We ran r2SCAN+rVV10 on In3Te2Se2 [C2/m, no. 12] and found that its energy above hull is 34 meV/atom, its cohesive energy is 3.14 eV/atom, its states at Fermi level is 0.20 per eV per atom, its unenhanced Sommerfeld coefficient is 3.36 mJ/(mol K²), its density is 6.47 g/cm³ and its formation energy with spin-orbit coupling is -0.511 eV/atom.
Experimentally, Ba (P63/mmc) has a heat capacity of 26.4 J/(mol K) (II, 298 K). Experimentally, Ba (Im-3m) has a linear thermal expansion coefficient of 19 10⁻⁶/K (mean, mostly over 0-100 C) and a linear thermal expansion coefficient of 20.6 10⁻⁶/K (298 K, CRC Handbook value). Experimentally, Ba (bcc, Im-3m) has a linear thermal expansion coefficient of 19 10⁻⁶/K (273 to 373 K) and a Grüneisen parameter of 0.86. When hexagonal close-packed barium metal (Ba) (started as Cmcm) is calculated with PET-OMAD-S (machine-learned potential), the lowest optical phonon at the zone centre (negative if imaginary) is 26.25 cm⁻¹, the mean linear thermal expansion coefficient at 300 K is 22.33 10⁻⁶/K, the thermal expansion coefficient across the c axis at 300 K is 24.00 10⁻⁶/K, the thermal expansion coefficient along the c axis at 300 K is 19.00 10⁻⁶/K, the mean Grüneisen parameter at 300 K is 0.627 and the heat capacity at constant pressure at 300 K is 25.14 J/(mol K).
When Sr2TiO4 (I4/mmm) is measured, the heat capacity is 34.34 cal/(mol K) (298 K). When Ruddlesden-Popper strontium orthotitanate (Sr2TiO4) is calculated with r2SCAN, harmonic, at constant volume, the harmonic heat capacity at 298 K by r2SCAN is 143.5 J/(mol K).
We ran DFT-r2SCAN on Mn2NiAuN [P4/mmm] and found that its energy above hull is 0.0 meV/atom, its cohesive energy is 4.30 eV/atom, its states at Fermi level is 0.40 per eV per atom, its unenhanced Sommerfeld coefficient is 4.65 mJ/(mol K²), its density is 10.19 g/cm³ and its formation energy with spin-orbit coupling is -0.439 eV/atom.
We ran DFT-r2SCAN on pentanickel tetraphosphide (Ni5P4) [P63mc, no. 186] and found that its energy above hull is 0.0 meV/atom, its cohesive energy is 4.59 eV/atom, its states at Fermi level is 0.32 per eV per atom, its unenhanced Sommerfeld coefficient is 6.75 mJ/(mol K²) and its density is 6.46 g/cm³.
When Sr5Au2O8 [I4/mmm, no. 139] is calculated with DFT-r2SCAN, the vibrational entropy (50 K) is 38 J/(mol K), the vibrational entropy (100 K) is 120 J/(mol K), the vibrational entropy (200 K) is 272 J/(mol K), the vibrational entropy (298 K) is 390 J/(mol K), the vibrational entropy (600 K) is 628 J/(mol K) and the vibrational entropy (1000 K) is 813 J/(mol K).
When W2CrMn5B2 [P4/mbm, no. 127] is calculated with DFT-r2SCAN, the energy above hull is 134 meV/atom, the cohesive energy is 4.88 eV/atom, the states at Fermi level is 0.57 per eV per atom, the unenhanced Sommerfeld coefficient is 13.5 mJ/(mol K²), the density is 10.62 g/cm³ and the formation energy with spin-orbit coupling is -0.075 eV/atom.
We ran PBEsol+DMFT on Ni2CuAgIn2 [Amm2, no. 38] and found that its electronic heat capacity coefficient γ is 8.688 mJ/(mol K²).
We ran DFT-r2SCAN on MgIr2In2 [Immm, no. 71] and found that its energy above hull is 27 meV/atom, its cohesive energy is 4.47 eV/atom, its states at Fermi level is 0.32 per eV per atom, its unenhanced Sommerfeld coefficient is 3.70 mJ/(mol K²), its density is 11.69 g/cm³ and its formation energy with spin-orbit coupling is -0.300 eV/atom.
We ran r2SCAN+U on cobalt antimonate (CoSb2O6) [P-31m, no. 162] and found that its vibrational entropy (50 K) is 8.1 J/(mol K), its vibrational entropy (100 K) is 35.1 J/(mol K), its vibrational entropy (200 K) is 98.1 J/(mol K), its vibrational entropy (298 K) is 155.7 J/(mol K), its vibrational entropy (600 K) is 286.2 J/(mol K) and its vibrational entropy (1000 K) is 395.1 J/(mol K).
When Mg14GaAl [P-6m2, no. 187] is calculated with DFT-r2SCAN, the energy above hull is 29 meV/atom, the cohesive energy is 1.90 eV/atom, the states at Fermi level is 0.37 per eV per atom, the unenhanced Sommerfeld coefficient is 13.8 mJ/(mol K²) and the density is 2.11 g/cm³.
We ran DFT-r2SCAN on HfRu2Si [Fm-3m, no. 225] and found that its lowest optical phonon at the zone centre (negative if imaginary) is 197.8 cm⁻¹, its mean linear thermal expansion coefficient at 300 K is 6.700 10⁻⁶/K, its mean Grüneisen parameter at 300 K is 1.916, its heat capacity at constant pressure at 300 K is 92.52 J/(mol K) and its entropy at 298.15 K is 110.36 J/(mol K).
When Lu2ZnSe4 [P63mc, no. 186] is calculated with r2SCAN+rVV10, harmonic, at constant volume, the harmonic heat capacity at 298 K by r2SCAN is 168.0 J/(mol K).
When TiNi3Pt4 [I4/mmm, no. 139] is calculated with DFT-r2SCAN, the energy above hull is 30 meV/atom, the cohesive energy is 5.65 eV/atom, the states at Fermi level is 0.96 per eV per atom, the unenhanced Sommerfeld coefficient is 18.08 mJ/(mol K²), the density is 15.39 g/cm³ and the formation energy with spin-orbit coupling is -0.464 eV/atom.
We ran PBEsol+DMFT on B20 CoGe [P213] (-0.75% biaxial strain in the (111) plane) and found that its electronic heat capacity coefficient γ is 1.602 mJ/(mol K²).
When SrCu3Sn4O12 [Im-3] is calculated with harmonic phonons (r2SCAN+U, with PBEsol+U's Born charges), the ratio of the lowest phonon gap's upper edge to its lower (1 if there is no gap) by r2SCAN+U is 1.07, the zero-point energy by r2SCAN+U is 65.2 meV per atom, the vibrational entropy at 298 K by r2SCAN+U is 384 J/(mol K) and the harmonic heat capacity at 298 K by r2SCAN+U is 386 J/(mol K).
We ran DFT-r2SCAN on Ca3Al4Si6 [P-3m1] and found that its energy above hull is 17 meV/atom, its cohesive energy is 4.10 eV/atom, its states at Fermi level is 0.12 per eV per atom, its unenhanced Sommerfeld coefficient is 3.6 mJ/(mol K²) and its density is 2.41 g/cm³.
When Mn3ReO6 [P1] is calculated with r2SCAN+U, the energy above hull is 31 meV/atom, the states at Fermi level is 0.06 per eV per atom, the unenhanced Sommerfeld coefficient is 1.3 mJ/(mol K²), the density is 6.75 g/cm³ and the formation energy with spin-orbit coupling is -1.930 eV/atom.
When Sc3Pt4Al [P4/mmm, no. 123] is calculated with DFT-r2SCAN, the energy above hull is 60 meV/atom, the cohesive energy is 6.03 eV/atom, the states at Fermi level is 0.45 per eV per atom, the unenhanced Sommerfeld coefficient is 8.40 mJ/(mol K²), the density is 11.59 g/cm³ and the formation energy with spin-orbit coupling is -1.204 eV/atom.
We ran DFT-r2SCAN on B2 CuBe and found that its energy above hull is 0.0 meV/atom, its cohesive energy is 3.96 eV/atom, its states at Fermi level is 0.23 per eV per atom, its unenhanced Sommerfeld coefficient is 1.10 mJ/(mol K²) and its density is 6.31 g/cm³.
When a slab model of the (001) surface of VPt3 (about 9 Å thick ({0001} on the underlying hexagonal axes), with Rh for the outermost Pt) is calculated with PBEsol+DMFT, the electronic heat capacity coefficient γ is 15.804 mJ/(mol K²).
We ran DFT-r2SCAN on L12 scandium trialuminide (ScAl3) and found that its vibrational entropy (50 K) is 2.0 J/(mol K), its vibrational entropy (100 K) is 16.8 J/(mol K), its vibrational entropy (200 K) is 58.0 J/(mol K), its vibrational entropy (298 K) is 91.2 J/(mol K), its vibrational entropy (600 K) is 156.4 J/(mol K) and its vibrational entropy (1000 K) is 206.4 J/(mol K).
When ZrFe4P2 [P42/mnm] is calculated with DFT-r2SCAN, the energy above hull is 0.0 meV/atom, the cohesive energy is 5.06 eV/atom, the states at Fermi level is 0.54 per eV per atom, the unenhanced Sommerfeld coefficient is 8.96 mJ/(mol K²) and the density is 6.96 g/cm³.
We ran r2SCAN+U on Cr2VO6 [Pbcn, no. 60] and found that its energy above hull is 72 meV/atom, its states at Fermi level is 0.33 per eV per atom, its unenhanced Sommerfeld coefficient is 7.11 mJ/(mol K²) and its density is 4.54 g/cm³.
We ran DFT-r2SCAN on LaY6Sc2 [P-62m, no. 189] and found that its energy above hull is 82 meV/atom, its cohesive energy is 4.00 eV/atom, its states at Fermi level is 1.24 per eV per atom, its unenhanced Sommerfeld coefficient is 26.28 mJ/(mol K²) and its density is 4.39 g/cm³.
We ran r2SCAN+rVV10 on amorphous Ta51Al26Ge23 oxide (remark: a learned potential made the glass) and found that its vibrational entropy at 300 K is 2.25 k_B per atom and its zero-point energy is 77.8 meV/atom.
When VCr2 [I4/mmm, no. 139] is calculated with PBEsol+DMFT, the electronic heat capacity coefficient γ is 3.807 mJ/(mol K²).
When Sr2IrPtIn4 [Amm2, no. 38] is calculated with DFT-r2SCAN, the energy above hull is 0.0 meV/atom, the cohesive energy is 3.91 eV/atom, the states at Fermi level is 0.41 per eV per atom, the unenhanced Sommerfeld coefficient is 7.76 mJ/(mol K²), the density is 8.68 g/cm³ and the formation energy with spin-orbit coupling is -0.651 eV/atom.
When TiGaAl [P4/nmm, no. 129] (on the lattice of HfGaAl) is calculated with PBEsol+DMFT, the electronic heat capacity coefficient γ is 5.391 mJ/(mol K²).
When Ta14NbRh [Cmmm] is calculated with DFT-r2SCAN, the energy above hull is 15 meV/atom, the cohesive energy is 7.79 eV/atom, the states at Fermi level is 1.01 per eV per atom, the unenhanced Sommerfeld coefficient is 38.1 mJ/(mol K²), the density is 16.01 g/cm³ and the formation energy with spin-orbit coupling is -0.088 eV/atom.
When MoCr2Pd9 [P4/mmm, no. 123] is calculated with DFT-r2SCAN, the energy above hull is 22 meV/atom, the cohesive energy is 4.24 eV/atom, the states at Fermi level is 0.99 per eV per atom, the unenhanced Sommerfeld coefficient is 28.1 mJ/(mol K²) and the density is 10.78 g/cm³.
When ScHf2Sn [Cmcm, no. 63] (element: Sc) is calculated with r2SCAN, harmonic, the ratio of the lowest phonon gap's upper edge to its lower (1 if there is no gap) by r2SCAN is 1, the zero-point energy by r2SCAN is 24.4 meV per atom, the vibrational entropy at 298 K by r2SCAN is 152.8 J/(mol K), the mean frequency of Sc's vibrations by r2SCAN is 169 cm⁻¹, the mean force constant of Sc by r2SCAN is 78 N/m and the root-mean-square displacement of Sc along one axis at 0 K by r2SCAN is 0.0489 Å.